compound, symmetry, case, lab value, functional, remark, result
CrFe5Al2, I4/mmm, -, -, DFT-r2SCAN, doubtful: it relaxed to a cell whose proportions differ from the given one's by over 8%, longitudinal sound speed in the polycrystalline material 6.054 km s⁻¹; transverse wave speed c_T in a polycrystalline solid 3.149 km s⁻¹; θ_D from elastic constants 454.9 K
IrGe2, Pnnm, -, -, DFT-r2SCAN, -, formation enthalpy -0.23 eV/atom
rhombohedral LiCa3RuO6, "R-3c, #167", -, -, DFT-r2SCAN, -, magnetization M 0.00 μB/atom
"Sb-Se-Te glass (29 at.% Se and 24 at.% Te, balance Sb)", -, -, -, r2SCAN+rVV10, a learned potential made the glass; its conductivities tend to be high, Cahill minimum lattice thermal conductivity at 300 K 0.25 W/m-K; high-temperature limit of the Cahill-Pohl minimum thermal conductivity 0.25 W/m-K; longitudinal acoustic velocity 2.26 km s⁻¹; transverse sound velocity 1.20 km s⁻¹
tetragonal Rb2TaOF5, "I4mm, #107", -, -, DFT-r2SCAN, -, closest Ta–O contact distance 1.78 angstrom; closest Ta–F contact distance 1.94 angstrom; closest Rb–F contact distance 2.99 angstrom
rhombohedral FrScSe2, "R-3m, #166", -, -, HISS, -, θ_D from elastic constants 226.3 K
Fm-3m PbF2(110) on I-43m Li3NbO4(110), -, -, -, r2SCAN+rVV10, -, work of separation W_sep 0.77 J/m^2; shortest distance across the interface 1.90 angstrom; interface dipole Δ -0.46 eV
orthorhombic NbPtGe, "Pnma, #62", -, -, "Eliashberg theory (on r2SCAN's linear response, with PBEsol's spin-orbit correction)", -, "r2SCAN superconducting coherence length in the clean limit, including any spin-orbit correction 26 nm; electron–phonon coupling constant times mean square phonon energy (r2SCAN, including any spin–orbit correction) 145 meV²; logarithmic average phonon frequency ω_log 8.3 meV"
monoclinic NiMn4O8, "C2/m, #12", -, -, r2SCAN+U, -, N_3d(E_F) of Ni in states/(eV·Ni atom) 0.63; N_3d(E_F) of Mn in states/(eV·Mn atom) 0.22; N_2p(E_F) of O in states/(eV·O atom) 0.31
Cu15Si4(110) [I-43d] deposited on Ba3SnO(110) [Pm-3m], -, -, -, r2SCAN+rVV10, -, work of separation W_sep 1.70 J/m^2; shortest distance across the interface 2.56 angstrom; contact potential difference Φ(Cu15Si4) − Φ(Ba3SnO) 2.73 eV
monoclinic CsIn5S8, "C2/m, #12", -, -, DFT-r2SCAN, -, elastic stiffness constant C44 15.6 GPa; elastic stiffness constant C55 13.4 GPa; elastic stiffness constant C66 1.0 GPa; elastic stiffness constant C15 -1.7 GPa; elastic stiffness constant C25 2.5 GPa; elastic stiffness constant C35 4.0 GPa
tetragonal CsCoO2, "P4/nmm, #129", -, "CsCoO2 (Cmce): ordered moment 2.628 μB (for Co, 300 K, neutron powder diffraction)", rev-vdW-DF2+U, not the ground state; doubtful: it relaxed to a cell whose proportions differ from the given one's by over 8%, max. atomic spin moment m_s 3.009 μ_B
huntite-type yttrium gallium borate, "R32, #155", -, "highest zone-centre phonon 1330 cm⁻¹ (powder, IR absorption in KBr)", DFT-r2SCAN, without LO-TO splitting, highest-frequency Γ mode without LO–TO splitting 1325 cm^-1
monoclinic Na4NiRhO6, "C2, #5", -, -, r2SCAN+U, -, hole mass 5° off the a-axis 3.4 m_e; hole eff. mass (b direction) 8.5 m_e; hole eff. mass (5° from ab-plane normal) 9.7 m_e
Sr2RhO3, Immm, -, -, DFT-r2SCAN, -, maximum local magnetic moment 0.44 μ_B; saturation magnetization 0.00 T; energy of the lowest non-ferromagnetic order relative to the ferromagnetic state -10 meV per magnetic atom
tetragonal Ni2PtAl, "P4/mmm, #123", -, -, DFT-r2SCAN, -, saturation magnetization 0.22 T; spin polarisation at the Fermi level -56 %
Li2SrOs2O7, I4/mmm, -, -, DFT-HSE06, -, calculated min. direct gap 2.38 eV
hexagonal barium rhenium hydride, "P6_3/mmc, #194", hole carriers, -, r2SCAN with spin–orbit coupling, -, Seebeck coefficient at 300 K and a carrier concentration of 1e+18 cm⁻³ 457 uV/K; Seebeck coefficient at 300 K and a carrier concentration of 1e+19 cm⁻³ 263 uV/K; Seebeck coefficient at 300 K and a carrier concentration of 1e+20 cm⁻³ 107 uV/K; Seebeck coefficient at 300 K and a carrier concentration of 1e+21 cm⁻³ 57 uV/K
InGaO3(11-20) [P6_3/mmc] deposited on ZnSnP2(101) [I-42d], -, -, -, r2SCAN+rVV10, -, work of separation W_sep 1.37 J/m^2; shortest distance across the interface 1.62 angstrom; interface dipole Δ -0.468 eV
monoclinic Zr8O2N3, "C2/m, #12", -, -, DFT-r2SCAN, -, unscreened Drude plasma energy 2.73 eV; minimum Drude plasma frequency over polarization directions 2.29 eV; lowest plasmon excitation energy 14.52 eV; fraction of incident sunlight absorbed by an opaque specimen 49 %; visible light transmittance of a 10 nm film 31 %; width of the hyperbolic region 0.00 eV
Ag4AsSe4I, I-4, -, -, DFT-r2SCAN, -, volume per atom 26.2 Å³/atom
MoO2(100) [P4_2/mnm] deposited on Ga2O3(01-12) [R-3c], -, -, -, r2SCAN+rVV10, this method failed a lab check: work of separation, work of separation W_sep 2.20 J/m^2
CsKPaCl6, P-31c, -, -, DFT-HSE06, -, calculated band gap 3.44 eV
"SrZrO3/LaSc0.75In0.25O3 heterojunction, coherently strained to (001)-oriented SrZrO3", -, -, -, a dielectric-dependent hybrid with spin–orbit coupling, this method failed a lab check: barrier for electrons, conduction band step from SrZrO3 to LaSc0.75In0.25O3 0.965 eV
La2AgZn4Ge3, P-4m2, -, -, DFT-r2SCAN, -, electronic density of states at the Fermi level N(E_F) 0.20 per eV per atom
tetragonal CaNiSi, "P4/nmm, #129", -, -, PBEsol+DMFT, -, long-time d-shell moment in the paramagnet (maximum over sites) 0.052 μ_B; largest instantaneous d-electron local moment 0.957 μ_B; mass enhancement factor 1.129
α-antimony tritelluride, -, "interstitial Te, defect formation energy minimized over growth conditions", -, r2SCAN+rVV10 with HSE06 band edges, -, energy of formation for net charge +2 with the electron chemical potential at the VBM 2.11 eV; energy of formation for net charge +1 with the electron chemical potential at the VBM 1.99 eV; energy of formation for net charge 0 with the electron chemical potential at the VBM 1.80 eV; energy of formation for net charge -2 with the electron chemical potential at the VBM 3.12 eV
monoclinic SrAl2GeO6, "C2/c, #15", Sr vacancy, -, r2SCAN with HSE06 band edges, further charges may be stable, zero-phonon line (ZPL) for electron capture at q = -1 3.45 eV; E_rel (e⁻ capture at q = -1) 1.33 eV; average vibrational quantum for electron capture by a centre of charge -1 66 meV; lower-bound estimate of the Huang–Rhys parameter S for electron trapping in charge state -1 20.1; classical barrier height E_b for radiationless electron capture at defect charge -1 0.84 eV; vertical emission energy for radiative electron capture by the -1 state 2.12 eV
fluorite calcium difluoride, -, O dopant on a F site adjacent to a La dopant on a Ca site, -, DFT-r2SCAN, the host may rearrange around La_Ca–O_F(-2), metastable (2-/-) CTL above the VBM 8.10 eV
tetragonal TiV3Mo4, "P4/mmm, #123", -, -, DFT-r2SCAN, -, 450 nm reflectance 57 %; 550 nm reflectance 61 %; 633 nm reflectance 59 %; 650 nm reflectance 59 %
tetragonal ZrSnSi2O8, "I-4, #82", "superlattice, 1/1 stacking", -, rigid-ion Morse (force field), -, volume per atom 10.0 Å³/atom
hexagonal zinc(II) sulfide, "P6_3mc, #186", +0.5% [1-100] uniaxial strain, "unstrained ZnS (16-layer polytype, P63mc): a = 3.82, c = 50.08 Å (diffraction); unstrained ZnS (phase not stated): density 4.11 g/cm³ (Irtran-2)", DFT-HSE06, -, c-axis lattice parameter 50.08 angstrom; ρ 4.044 g/cc; mean nearest-neighbour distance 2.350 angstrom; shortest Zn nearest-neighbour distance 2.349 angstrom; longest Zn–X distance (X = first-shell neighbor) 2.354 angstrom; ⟨ε_⊥⟩ -0.141 %